Calculated properties

| crystal | symmetry | system | method | remark | result | experiment |
|---|---|---|---|---|---|---|
| TiAg3 | P4/mmm | - | r2SCAN meta-GGA | - | enthalpy of formation 0.1 eV atom⁻¹ | - |
| Sr2ZnN2 | I4/mmm | - | GGA-PBE | - | conduction-band effective mass 0.32 m0 | - |
| Th3InC | Pm-3m | wavelength: 485, thickness: 10 | GGA-PBEsol | - | minimum principal-axis plasma energy ħω_p,min 4.32 eV; power reflection coefficient at 485 nm 61 %; negative of the ratio of the real to the imaginary part of the permittivity at 485 nm 0.43; perceptual lightness L* 82; color coordinate a* 2; CIE b* -1 | - |
| BaPdS2 | Cmcm | - | r2SCAN meta-GGA | - | crystallographic density Dx 4.94 g cm⁻³; energy above the convex hull of competing phases 5 meV per atom; cohesive energy (E_coh) 4.45 eV atom⁻¹ | - |
| half-Heusler NbFeBi | F-43m | - | GGA-PBEsol | without LO-TO splitting | highest-frequency Γ mode without LO–TO splitting 250 cm⁻¹ | - |
| VCo2B6 | P6/mmm | - | r2SCAN meta-GGA | - | maximum on-site magnetic moment 1.64 μB; μ_0M_s 0.00 T; magnitude of the spin polarization at the Fermi level 0.0 %; energy change from FM to the most stable non-FM ordering -136 meV per magnetic atom | - |
| Mn2MoAl | Fm-3m | - | BEEF-vdW | - | volume 13 Å³ per atom | - |
| CsMnPt2 | I-42d | - | GGA-PBE | - | crystallographic density Dx 8.55 g cm⁻³; energy above the convex hull of competing phases 742 meV per atom; cohesive energy (E_coh) 3.47 eV atom⁻¹; Fermi-level density of states 0.08 per eV per atom | - |
| MgTe–50% ZnTe solid solution with 10^16 cm⁻³ N doping, grown at 1000 °C (anion share 0.3) | - | - | VASP (PBEsol with hybrid band edges) | - | log10 p (cm^-3) 15.89; log10 of the compensating charge density in e/cm³ 15.06; supersaturation in energy terms -0.348 eV | - |
| Th2Bi | I4/mmm | - | r2SCAN meta-GGA | - | crystallographic density Dx 11.62 g cm⁻³; cohesive energy (E_coh) 5.23 eV atom⁻¹; Fermi-level density of states 0.721 per eV per atom | - |
| BaRu2O6 | P-31m | - | r2SCAN linear response, mean field | - | Néel temperature in the mean-field approximation (linear response) 922 K | - |
| Mn2(SO4)3 | P21/c | - | r2SCAN+U | - | bulk modulus B 58 GPa | - |
| InP | - | +3% strain along the [001] axis, no transverse cell relaxation | SCAN | - | reciprocal of the direction-averaged inverse hole effective mass 0.135 m0; ΔE vs. the undeformed cell 6.219 meV per atom; uniaxial tensile stress (negative in compression) 2.957 GPa | unstrained InP (zincblende, F-43m): hole mass = 0.6 m_e |
| GaAl2P2Sb | P3m1 | +3% uniaxial strain parallel to [0001] | DFT-LDA | - | volume 23 Å³ per atom | - |
| TmO(OH) | Pmn21 | - | optB86b-vdW | - | energy above the convex hull of competing phases 32 meV per atom | - |
| scheelite-type CaWO4 | - | - | GGA-PBEsol | - | elastic constant C44 28.05 GPa; Poisson's ratio (Hill) 0.343; polycrystalline longitudinal elastic wave velocity vl 4.389 km s⁻¹; polycrystalline shear wave velocity 2.144 km s⁻¹; θD from the mean sound velocity 306.2 K | C44 = 34 GPa (single crystal, 293 K), Poisson's ratio = 0.31 (tetragonal, 293 K, Hill average of single-crystal elastic constants), longitudinal speed of sound = 4.697 km/s (tetragonal, 293 K, Hill average of measured adiabatic single-crystal elastic constants), transverse speed of sound = 2.465 km/s (tetragonal, 295 K, Hill average of single-crystal elastic constants), Debye temperature = 348.1 K (tetragonal, 295 K, from elastic constants, Hill average of single-crystal elastic constants) |
| BiInSe3 | R-3m | - | r2SCAN+rVV10 | - | enthalpy of formation -0.5 eV atom⁻¹ | - |
| GdCu4In | F-43m | - | GGA-PBE | - | maximum on-site magnetic moment 6.95 μB; μ_0M_s 0.00 T; magnitude of the spin polarization at the Fermi level 0.0 %; energy change from FM to the most stable non-FM ordering -2 meV per magnetic atom | ordered moment = 6.9 μB (for Gd, 2 K, hot-neutron powder diffraction) |
| gamma-TiAl | P4/mmm | at 10 GPa | GGA-PBEsol | - | lowest zone-center optical phonon frequency (negative if imaginary) 298.2 cm⁻¹; phonon-limited basal-plane resistivity at room temperature 14.56 micro-ohm cm; phonon-limited resistivity along the c axis at room temperature 27.26 micro-ohm cm; EPC constant λ 0.437; electron mean free path (EMFP) at room temperature 5.526 nm | TiAl (phase not stated) at ambient pressure: resistivity = 48.5 μΩ cm (fused sample) |
| tetragonal RbCrF3 perovskite | - | - | r2SCAN+U+rVV10 | - | computed direct gap Eg^dir 2.11 eV | - |
| CaHgGa | P-6m2 | - | r2SCAN meta-GGA | - | volume 23 Å³ per atom | - |
| orthorhombic MnFeP | Pnma | - | r2SCAN meta-GGA | - | enthalpy of formation -0.5 eV atom⁻¹ | - |
| Rb3(PF6)2I | R-3c | - | r2SCAN+rVV10 | - | volume 18 Å³ per atom | - |
| SnSi3CGe3 | Pmm2 | - | PET-OMAD-S (machine-learned potential) | - | lowest zone-center optical phonon frequency (negative if imaginary) 86.54 cm⁻¹ | - |